When Hg3Cu7 (C2/m) is calculated with LDA, the density of states within about 0.2 eV of the Fermi level is 0.280 states/eV per atom. We ran LDA+SOC on TaVMoGa4 (I-4m2) (remark: doubtful: the average over energy may be far from the value at the Fermi level itself, and can even change the other way) and found that its density of states within about 0.2 eV of the Fermi level is 0.651 states/eV per atom. When NiPtSn2 (P-3m1) is calculated with HSEsol, the density of states within about 0.2 eV of the Fermi level is 0.324 states/eV per atom and the mean Fermi velocity is 11.14 10⁵ m/s. We ran PBEsol on Sc6Al2CN (Fm-3m) (-2.4% uniaxial strain along [111]) and found that its density of states within about 0.2 eV of the Fermi level is 0.326 states/eV per atom, its energy relative to the unstrained cell is 6.636 meV/atom and its uniaxial stress, positive in tension is -5.171 GPa. We ran LDA+SOC on L21 TiCo2Al (+1% uniaxial strain along [001]) and found that its density of states within about 0.2 eV of the Fermi level is 0.800 states/eV per atom, its largest spin moment on one atom is 0.326 μB and its largest orbital moment on one atom, in size is 0.005 μB. When unstrained TiCo2Al (Fm-3m) is measured, the ordered moment is 0.35 μB (for Co). When VMoGe4 (Cmmm) is calculated with OFR2, the density of states within about 0.2 eV of the Fermi level is 0.404 states/eV per atom. We ran PBEsol on HfWTi3C5 (R3m) (at 4 GPa) and found that its density of states within about 0.2 eV of the Fermi level is 0.254 states/eV per atom. When Sc2Pd3Ag (P4mm) is calculated with LAK, the density of states within about 0.2 eV of the Fermi level is 0.550 states/eV per atom. When GaIn4AsBi4 (R3m) (on the lattice of GaIn4AsSb4) is calculated with rMS-RPBEl, the density of states within about 0.2 eV of the Fermi level is 0.129 states/eV per atom. When ZrRuPdGa (I-4m2) is calculated with HSE06, the density of states within about 0.2 eV of the Fermi level is 0.229 states/eV per atom, the mean Fermi velocity is 7.894 10⁵ m/s, the shear modulus (Hill average) is 70.64 GPa, the Young's modulus (Hill average) is 188.2 GPa, the elastic constant C11 is 241.0 GPa and the elastic constant C12 is 159.2 GPa. When Mg2Cd (C2/c) is calculated with HSE06, the density of states within about 0.2 eV of the Fermi level is 0.270 states/eV per atom. When CrAg3S4 (P-43m) is calculated with PBEsol, the density of states within about 0.2 eV of the Fermi level is 0.468 states/eV per atom, the spin polarisation near the Fermi level is 74.59 %, the shear modulus (Hill average) is 9.63 GPa, the Young's modulus (Hill average) is 26.03 GPa, the elastic constant C11 is 51.14 GPa and the elastic constant C12 is 18.21 GPa. When SrPdZn (P-6m2) is calculated with HSEsol, the density of states within about 0.2 eV of the Fermi level is 0.380 states/eV per atom and the mean Fermi velocity is 7.412 10⁵ m/s. When CrSi (P213) is calculated with LDA, the density of states within about 0.2 eV of the Fermi level is 1.029 states/eV per atom. When Ti6HfAl (P-6m2) (-0.5% biaxial strain in the (0001) plane) is calculated with HSE06, the density of states within about 0.2 eV of the Fermi level is 0.563 states/eV per atom, the energy relative to the unstrained cell is 0.702 meV/atom and the mean in-plane stress, positive in tension is -1.310 GPa. When Ta4Pt (R-3m) is calculated with LDA, the density of states within about 0.2 eV of the Fermi level is 1.013 states/eV per atom. When CsCl-type PbSe (at 4 GPa) is calculated with SCAN (remark: doubtful), the density of states within about 0.2 eV of the Fermi level is 0.379 states/eV per atom. We ran HSE06 on the (100) face of SrPdSi3 (I4mm) (6.4 Å film) (remark: doubtful) and found that its density of states within about 0.2 eV of the Fermi level is 0.331 states/eV per atom. We ran GFN1-xTB (tight binding) on PbGe9 (Cm) and found that its density of states within about 0.2 eV of the Fermi level is 0.044 states/eV per atom. We ran vdW-DF-cx on WAlO4 (Cmmm) and found that its density of states within about 0.2 eV of the Fermi level is 0.202 states/eV per atom. When HfNi4Li (F-43m) is calculated with TM, the density of states within about 0.2 eV of the Fermi level is 0.831 states/eV per atom. We ran optB88-vdW on YTaSb (P4/nmm) and found that its density of states within about 0.2 eV of the Fermi level is 0.534 states/eV per atom. We ran PBEsol on BaRh3Al2 (P6/mmm) (on the lattice of BaRh3Sn2) (remark: doubtful: the k-mesh, or the interpolation on it, may be too coarse) and found that its density of states within about 0.2 eV of the Fermi level is 0.578 states/eV per atom. When Zr2TaNbGe2 (Immm) (+1.2% biaxial strain in the (001) plane) is calculated with BEEF-vdW (remark: doubtful: the average over energy may be far from the value at the Fermi level itself, and can even change the other way), the density of states within about 0.2 eV of the Fermi level is 0.504 states/eV per atom. We ran rVV10 on ScRh3 (Pm-3m) (on the lattice of TaRh3) and found that its density of states within about 0.2 eV of the Fermi level is 0.927 states/eV per atom and its mean Fermi velocity is 3.967 10⁵ m/s. We ran HSE06 on Ru8Ga (I4/mmm) (on the lattice of Cu8Ga) and found that its density of states within about 0.2 eV of the Fermi level is 0.506 states/eV per atom. We ran LAK on Zr4HgC2Bi (P-6m2) and found that its density of states within about 0.2 eV of the Fermi level is 0.492 states/eV per atom. We ran PBEsol on a (110)-oriented slab of TiTaMnIr (about 9 Å thick, with Pt for the outermost Ir) and found that its density of states within about 0.2 eV of the Fermi level is 0.596 states/eV per atom. We ran r2SCAN on a (001)-oriented slab of Hf2Sn (about 14 Å thick, with Nb for the outermost Hf) and found that its density of states within about 0.2 eV of the Fermi level is 1.012 states/eV per atom. When Ni5Ge (Cmmm) is calculated with PBEsol, the density of states within about 0.2 eV of the Fermi level is 1.288 states/eV per atom, the spin polarisation near the Fermi level is -20.46 %, the shear modulus (Hill average) is 83.06 GPa, the Young's modulus (Hill average) is 221.5 GPa, the largest spin moment on one atom is 0.138 μB and the Poisson's ratio (Hill average) is 0.334. When the (110) face of CoPt2Ni (P4/mmm) (3.8 Å film) is calculated with PBEsol (remark: doubtful: two programs disagree under PBEsol), the density of states within about 0.2 eV of the Fermi level is 1.520 states/eV per atom. We ran LDA on TaCu2In (Fm-3m) and found that its density of states within about 0.2 eV of the Fermi level is 0.498 states/eV per atom and its mean Fermi velocity is 3.530 10⁵ m/s.